Computed values

At the HSE level, ZrSnSe₂S₂ [Pmn2₁, No. 31] shows a calculated minimum direct energy gap of 1.15 eV, a calculated band gap including spin-orbit coupling of 0.50 eV and a calculated direct gap E_g,dir with spin-orbit coupling included of 1.11 eV.
According to HSE, CuAu-ordered GaAs₀.₅P₀.₅ has a calculated minimum direct energy gap of 2.00 eV and a calculated band gap including spin-orbit coupling of 1.79 eV. In the lab, GaAs0.5P0.5 (alloy, F-43m) shows a band gap of 2.0 eV (300 K). In the lab, GaAs0.5P0.5 (alloy, F-43m) shows a smallest direct gap of 2.04 eV (polycrystal, 1e+17 carriers per cm³, 300 K, electroreflectance).
According to HSE, Li₂TlScCl₆ [R-3, No. 148] has a calculated minimum direct energy gap of 5.10 eV, a calculated band gap including spin-orbit coupling of 4.66 eV and a calculated direct gap E_g,dir with spin-orbit coupling included of 4.98 eV.
According to HSE, Cs₂SrMnCl₆ [Fm-3m, No. 225] has a calculated minimum direct energy gap of 5.75 eV.